high-temperature BaSiO3: calculated and measured properties

Heat capacity at 300 K
- experiment: 90 J/(mol K) (heat capacity, 298 K, National Bureau of Standards tables value)
- calculated, r2SCAN: 89.5 J/(K mol BaSiO3)

Density
- experiment: 4.399 g/cm³ (orthorhombic, 298 K)
- experiment: 4.4 g/cm³
- calculated, r2SCAN+rVV10: 4.49 g/cm³
- calculated, r2SCAN: 4.41 g/cm³
- calculated, PBEsol: 4.476 g/cm³
- calculated, r2SCAN0: 4.46 g/cm³
- calculated, HSE06: 4.38 g/cm³
- calculated, PBE: 4.28 g/cm³

Formation energy
- experiment: -1623.6 kJ/mol, or -3.3655 eV/atom (formation enthalpy, 298 K)
- experiment: -1610 kJ/mol, or -3.33 eV/atom (formation enthalpy)
- calculated, HSE06: -3.091 eV/atom
- calculated, PBE: -2.969 eV/atom
- calculated, MACE-MPA-0 (machine-learned potential): -3.127 eV/atom
- calculated, the RPA on formation and cohesion (on r2SCAN's orbitals): -3.27 eV/atom
- calculated, PBEsol: -3.046 eV/atom
- calculated, r2SCAN0: -3.285 eV/atom
- calculated, r2SCAN: -3.228 eV/atom
- calculated, r2SCAN+rVV10: -3.275 eV/atom
- calculated, SevenNet-0+D3(BJ) (machine-learned potential): -3.096 eV/atom

Static dielectric constant
- experiment: 11.1 (polycrystal, 92.4% dense, Hakki-Coleman resonator)
- calculated, PBEsol: 12.52
- calculated, r2SCAN0: 11.6
- calculated, r2SCAN: 12.3